Calculated properties

When SnInCu4CsAs4Se12 (space group No. 82) (temperature: 300) is calculated with Boltzmann equation in PET-MAD, on a structure that the potential relaxed and DFT didn't, the share of the lattice thermal conductivity that is tunnelling between modes at 300 K by the Boltzmann equation in a learned potential is 15.00 %, the share of the heat-carrying phonons' scattering that is by four-phonon collisions at 300 K by the Boltzmann equation in a learned potential is 17.0 %, the free path beyond which half of the heat is carried at 300 K by the Boltzmann equation in a learned potential is 45.0 nm, the lattice thermal conductivity along a at 300 K by the Boltzmann equation in a learned potential is 0.94 W/(m K), the lattice thermal conductivity along b at 300 K by the Boltzmann equation in a learned potential is 0.94 W/(m K) and the lattice thermal conductivity along c at 300 K by the Boltzmann equation in a learned potential is 0.80 W/(m K). We ran Boltzmann equation in PET-MAD, on a structure that the potential relaxed and DFT didn't on AgP4N7 (space group No. 15) (temperature: 300) and found that its share of the lattice thermal conductivity that is tunnelling between modes at 300 K by the Boltzmann equation in a learned potential is 7.27 %, its share of the heat-carrying phonons' scattering that is by four-phonon collisions at 300 K by the Boltzmann equation in a learned potential is 9.3 %, its free path beyond which half of the heat is carried at 300 K by the Boltzmann equation in a learned potential is 9.2 nm, its lattice thermal conductivity along a at 300 K by the Boltzmann equation in a learned potential is 4.30 W/(m K), its lattice thermal conductivity along b at 300 K by the Boltzmann equation in a learned potential is 5.64 W/(m K) and its lattice thermal conductivity along c at 300 K by the Boltzmann equation in a learned potential is 13.14 W/(m K). We ran Boltzmann equation in PET-MAD, on a structure that the potential relaxed and DFT didn't on ScTa3S6 (space group R32) (temperature: 300) and found that its share of the lattice thermal conductivity that is tunnelling between modes at 300 K by the Boltzmann equation in a learned potential is 0.52 %, its share of the heat-carrying phonons' scattering that is by four-phonon collisions at 300 K by the Boltzmann equation in a learned potential is 9.4 %, its free path beyond which half of the heat is carried at 300 K by the Boltzmann equation in a learned potential is 113.3 nm, its lattice thermal conductivity along a at 300 K by the Boltzmann equation in a learned potential is 24.72 W/(m K), its lattice thermal conductivity along b at 300 K by the Boltzmann equation in a learned potential is 24.72 W/(m K) and its lattice thermal conductivity along c at 300 K by the Boltzmann equation in a learned potential is 8.92 W/(m K). In experiments on ZnGa2O4 (Fd-3m), the thermal conductivity is 22.1 W/(m K) (single crystal, 295 K, laser flash diffusivity). When spinel ZnGa2O4 (space group Fd-3m) (temperature: 300) is calculated with Boltzmann equation in PET-MAD, on a structure that the potential relaxed and DFT didn't, the share of the lattice thermal conductivity that is tunnelling between modes at 300 K by the Boltzmann equation in a learned potential is 3.73 %, the share of the heat-carrying phonons' scattering that is by four-phonon collisions at 300 K by the Boltzmann equation in a learned potential is 5.1 %, the free path beyond which half of the heat is carried at 300 K by the Boltzmann equation in a learned potential is 108.8 nm, the lattice thermal conductivity along a at 300 K by the Boltzmann equation in a learned potential is 20.84 W/(m K), the lattice thermal conductivity along b at 300 K by the Boltzmann equation in a learned potential is 20.84 W/(m K) and the lattice thermal conductivity along c at 300 K by the Boltzmann equation in a learned potential is 20.84 W/(m K). When Be4HgTe5 (space group No. 160) (temperature: 300) is calculated with Boltzmann equation in PET-MAD, on a structure that the potential relaxed and DFT didn't, the share of the lattice thermal conductivity that is tunnelling between modes at 300 K by the Boltzmann equation in a learned potential is 1.73 %, the share of the heat-carrying phonons' scattering that is by four-phonon collisions at 300 K by the Boltzmann equation in a learned potential is 13.3 %, the free path beyond which half of the heat is carried at 300 K by the Boltzmann equation in a learned potential is 30.7 nm, the lattice thermal conductivity along a at 300 K by the Boltzmann equation in a learned potential is 7.53 W/(m K), the lattice thermal conductivity along b at 300 K by the Boltzmann equation in a learned potential is 7.53 W/(m K) and the lattice thermal conductivity along c at 300 K by the Boltzmann equation in a learned potential is 1.52 W/(m K). When Na2PtO2 (space group Immm) (temperature: 300) is calculated with Boltzmann equation in PET-MAD, on a structure that the potential relaxed and DFT didn't, the share of the lattice thermal conductivity that is tunnelling between modes at 300 K by the Boltzmann equation in a learned potential is 0.88 %, the share of the heat-carrying phonons' scattering that is by four-phonon collisions at 300 K by the Boltzmann equation in a learned potential is 15.0 %, the free path beyond which half of the heat is carried at 300 K by the Boltzmann equation in a learned potential is 39.1 nm, the lattice thermal conductivity along a at 300 K by the Boltzmann equation in a learned potential is 9.19 W/(m K), the lattice thermal conductivity along b at 300 K by the Boltzmann equation in a learned potential is 38.09 W/(m K) and the lattice thermal conductivity along c at 300 K by the Boltzmann equation in a learned potential is 5.63 W/(m K). We ran Boltzmann equation in PET-MAD, on a structure that the potential relaxed and DFT didn't on Hf7Ca2O16 (space group No. 148) (temperature: 300) and found that its share of the lattice thermal conductivity that is tunnelling between modes at 300 K by the Boltzmann equation in a learned potential is 10.44 %, its share of the heat-carrying phonons' scattering that is by four-phonon collisions at 300 K by the Boltzmann equation in a learned potential is 2.9 %, its free path beyond which half of the heat is carried at 300 K by the Boltzmann equation in a learned potential is 46.0 nm, its lattice thermal conductivity along a at 300 K by the Boltzmann equation in a learned potential is 5.70 W/(m K), its lattice thermal conductivity along b at 300 K by the Boltzmann equation in a learned potential is 5.70 W/(m K) and its lattice thermal conductivity along c at 300 K by the Boltzmann equation in a learned potential is 5.18 W/(m K). When CuCrS2 (space group R3m) (temperature: 300) is calculated with Boltzmann equation in PET-OMat, on a structure that the potential relaxed and DFT didn't, the share of the lattice thermal conductivity that is tunnelling between modes at 300 K by the Boltzmann equation in a learned potential is 7.39 %, the share of the heat-carrying phonons' scattering that is by four-phonon collisions at 300 K by the Boltzmann equation in a learned potential is 18.5 %, the free path beyond which half of the heat is carried at 300 K by the Boltzmann equation in a learned potential is 24.3 nm, the lattice thermal conductivity along a at 300 K by the Boltzmann equation in a learned potential is 2.60 W/(m K), the lattice thermal conductivity along b at 300 K by the Boltzmann equation in a learned potential is 2.60 W/(m K) and the lattice thermal conductivity along c at 300 K by the Boltzmann equation in a learned potential is 1.70 W/(m K).